When Cs3Pr2ScSe6 (C2/m) is calculated with r2SCAN+rVV10 shifted to the HSE06 gap (remark: 4f levels left out), the calculated onset above band gap is 0.60 eV, the onset of direct absorption at 10 per μm is 3.17 eV, the direct absorption at 589 nm is 0.00 per μm and the efficiency of an ideal solar cell 0.5 μm thick by direct absorption is 3.6 %. We ran r2SCAN meta-GGA on Sr2Ag4Ga3Sn (P-4m2) and found that its bulk modulus is 61 GPa. When manganese monogermanide (P6₃/mmc) is calculated with r2SCAN meta-GGA, the magnetisation is 1.10 T and the spin polarisation at Fermi level is 25 %. Experimentally, MnGe (B20, P213) has a saturation moment per atom of 0.95 μB (in a saturating field, 5 K, approximate; field-induced technical saturation above about 13 T, helimagnet, magnetization curves). We ran rVV10 on AgCaSI (R-3m) and found that its elastic constant C13 is 17.32 GPa, its elastic constant C33 is 41.91 GPa, its elastic constant C44 is 9.47 GPa and its Poisson's ratio (Hill average) is 0.304. We ran r2SCAN meta-GGA on a (130) slab of CuY₂KS₄ (Cmcm) (outermost layer half a layer of Cu, subsurface K) and found that its tensile surface stress averaged over directions is 0.9 N/m. We ran r2SCAN meta-GGA on NaCsS (R-3m) and found that its volume is 34.6 Å³ per atom. Measurements on NaCsS (P4/nmm) find a volume of 30.43 Å³/atom (diffraction). We ran r2SCAN+rVV10 on Mo(110) on a SrO-ended SrTiO₃(001) substrate (remark: this method failed a lab check: a work of adhesion's change between two substrates) and found that its work of separation is 1.04 J/m², its work of adhesion (at most twice the metal's surface energy) is 1.04 J/m² and its contact angle is 134 degrees. We ran r2SCAN meta-GGA on Cu as a dilute alloying solute in Ti₈BiO₇ (Cmmm) (remark: it replaces Bi; with a chemical potential of -0.05 eV for the replaced atom) and found that its heat of solution from its element is -0.80 eV. We ran r2SCAN meta-GGA on Tl₃Ca₇N₂ (Cmmm) and found that its density is 5.21 g/cm³, its energy above competing phases is 7 meV/atom, its cohesive energy is 3.29 eV/atom and its states at Fermi level is 0.42 per eV per atom. We ran r2SCAN-L on Cd₂MgSeTe₂ (Cm) and found that its calculated band gap is 1.40 eV. When electrons in Bi2ZnZrO6 (R3) is calculated with HSE06 with spin–orbit coupling, the Seebeck coefficient at 300 K (doping 1e+18 per cm³) is -550 μV/K, the Seebeck coefficient at 300 K (doping 1e+19 per cm³) is -353 μV/K, the Seebeck coefficient at 300 K (doping 1e+20 per cm³) is -169 μV/K and the Seebeck coefficient at 300 K (doping 1e+21 per cm³) is -48 μV/K. We ran r2SCAN meta-GGA on Rh3ZnIn3 (R-3m) and found that its states at the Fermi level per eV per atom of its element (Rh 4d) is 0.51, its states at the Fermi level per eV per atom of its element (Zn 3d) is 0.007, its states at the Fermi level per eV per atom of its element (In 5s) is 0.033 and its states at the Fermi level per eV per atom of its element (In 5p) is 0.29. We ran r2SCAN meta-GGA on WTbBa₂O₆ (Fm-3m) and found that its shear modulus is 70 GPa and its Young's modulus is 183 GPa. We ran r2SCAN meta-GGA on CuAlN (P4/nmm) (under an applied pressure of 12 GPa) and found that its lowest optical phonon at the zone centre (negative if imaginary) is 112.4 cm⁻¹. When Ba4LiZn3Ge4 (I-42m) is calculated with PET-OMat-S (machine-learned potential) (remark: without LO-TO splitting), the highest zone-center phonon frequency is 347 cm⁻¹. When potassium aluminate (Pbca) is calculated with r2SCAN shifted to the HSE06 gap, the refractive index at long wavelengths is 1.59, the electronic permittivity is 2.53, the refractive index at 589 nm is 1.60, the birefringence at long wavelengths is 0.000, the birefringence at 589 nm is 0.000 and the Abbe number is 63. Measurements on it find a refractive index of 1.603 (at 589 nm). We ran r2SCAN+rVV10 on C₈H₁₄O₄ (P2₁/c) and found that its electron density of states mass is 8.9 m_e, its effective density of conduction states at 300 K is 6.7e+20 per cm³, its distance to the next conduction band is 0.00 eV, its hole mass is 3.6 m_e, its hole density of states mass is 14 m_e and its effective density of valence states at 300 K is 1.3e+21 per cm³. We ran r2SCAN meta-GGA on ScFePt2 (I4/mmm) and found that its net magnetic moment is 0.78 μB per atom. We ran r2SCAN meta-GGA on SnPtTb (Pnma) and found that its electrons per atom (filled shells, Tb 5d) is 2.1, its band centre from the Fermi level (filled shells, Tb 5d) is -2.63 eV, its electrons per atom (filled shells, Pt 5d) is 9.0, its band centre from the Fermi level (filled shells, Pt 5d) is -3.60 eV, its electrons per atom (filled shells, Sn 5s) is 1.3 and its band centre from the Fermi level (filled shells, Sn 5s) is -8.03 eV. We ran r2SCAN meta-GGA on 119Sn Mössbauer spectroscopy of SnGaPdBa (R3m) and found that its isomer shift against CaSnO3 or SnO2 (Sn) is 2.00 mm/s, its quadrupole splitting (Sn) is 0.28 mm/s, its field gradient Vzz (Sn) is -3.33 ×10²¹ V/m² and its field gradient's asymmetry (Sn) is 0.00. When Mn_{Zn} in WZn₃N₄ (Pmn2₁) (Wyckoff position 4b (0.25, 0.33, 0.5), chemical potentials fixed by the host's decomposition products) is calculated with r2SCAN with HSE06 band edges, the formation energy with Fermi level at valence band top (charge +3) is -1.67 eV, the formation energy with Fermi level at valence band top (charge -1) is 3.89 eV, the formation energy with Fermi level at valence band top (charge -2) is 8.03 eV and the formation energy with Fermi level at valence band top (charge -3) is 12.39 eV. We ran r2SCAN meta-GGA on SrZrTeO6 (P312) (remark: signs depend on the cell's orientation) and found that its electrons' part of the Pockels coefficient (r22) is -0.43 pm/V and its electrons' part of the Pockels coefficient (r41) is 0.00 pm/V. We ran r2SCAN meta-GGA on Y3Al4 (Immm) and found that its plasma frequency is 3.75 eV, its rms Fermi velocity is 5.09 ×10⁵ m/s, its resistivity times mean free path is 18.7 ×10⁻¹⁶ Ω m², its lowest plasma frequency is 2.53 eV, its highest plasma frequency is 4.97 eV and its resistivity times mean free path along best axis is 11.5 ×10⁻¹⁶ Ω m². When trigonal Mg₄Ta₂O₉(0001) contacted by C40 NbGe₂(0001) is calculated with r2SCAN+rVV10 with HSE06 band edges (remark: this method failed a lab check: a barrier's change between two metals on one substrate), the electron barrier is 2.06 eV and the hole barrier is 3.82 eV.